r2SCAN with HSE06 band edges run on KBi4F13 (I-4, #82), substitutional Zr on the Bi site, at the allowed chemical potentials that minimize its formation energy (remark: further charges may be stable) finished: formation energy ΔEf with the Fermi level at the center of the bandgap = -0.11 eV
r2SCAN+rVV10 run on MgSc2S4(100) [Fd-3m] on a Ba2HfS4(001) [I4/mmm] substrate finished: minimum interfacial distance = 2.44 angstrom
PBEsol with spin–orbit coupling run on TaPt3 (Pmmn) finished: Drude plasma frequency in the a direction = 3.6 eV, ħω_p,b = 3.4 eV, c-axis plasma frequency = 2.2 eV
r2SCAN+rVV10 run on CsRbHfSe3 (C2/c) finished: splitting of the top two valence bands = 0.09 eV
PBEsol run on YMnPtP2 (I-4m2) finished: mass per unit volume = 8.955 g/cm³, mean nearest-neighbour distance = 2.457 angstrom, a-axis length = 3.912 angstrom, cell length c = 9.713 angstrom, mean distance between the platinum site and the 4 closest atoms = 2.334 angstrom
r2SCAN run on YZrRh2 (P4/mmm, #123) finished: interband imaginary permittivity ε″ at 3 eV = 11, interband imaginary permittivity ε″ at 5 eV = 11
r2SCAN run on La2Zn5Ge3 (Ibam) finished: principal component of the electric field gradient at the lanthanum site = 4.23 ×10²¹ V/m², EFG asymmetry (La) = 0.13, unsigned quadrupole coupling constant (QCC) of La = 21.1 MHz, highest nuclear quadrupole resonance frequency of lanthanum = 4.51 MHz
r2SCAN shifted to the HSE06 gap run on MgRh2O4 (Pnma, #62) finished: static refractive index n(0) = 2.60, high-frequency relative permittivity = 6.77, 589 nm refractive index = 2.77, long-wavelength birefringence = 0.040, optical birefringence at 589 nm = 0.072, Abbe's number = 12
PBEsol run on Pd6NiAg (P4/mmm), -0.5% uniaxial strain along [001] finished: ΔE vs. the undeformed cell = 0.121 meV/atom, stress along the uniaxial loading direction (positive for tension) = -0.494 GPa
r2SCAN run on La2Pd4CuGe3 (P-4m2, #115) finished: principal component of the electric field gradient at the lanthanum site = -3.01 ×10²¹ V/m², EFG asymmetry (La) = 0.48, unsigned quadrupole coupling constant (QCC) of La = 15.0 MHz, highest nuclear quadrupole resonance frequency of lanthanum = 3.13 MHz, principal component of the electric field gradient at the copper site = 4.01 ×10²¹ V/m², EFG asymmetry (Cu) = 0.00
r2SCAN run on ScNi4Si2 (P4_2/mnm, #136), (2 1 1) surface plane, treated as non-magnetic finished: workfunction = 4.53 eV
evGW@r2SCAN run on MgZn2O3 (I4/mmm, #139), under 3 GPa finished: theoretical E_gap = 4.55 eV; vs expt.: MgZn2O3 (alloy, P63mc): band gap = 3.99 eV (film, optical transmission)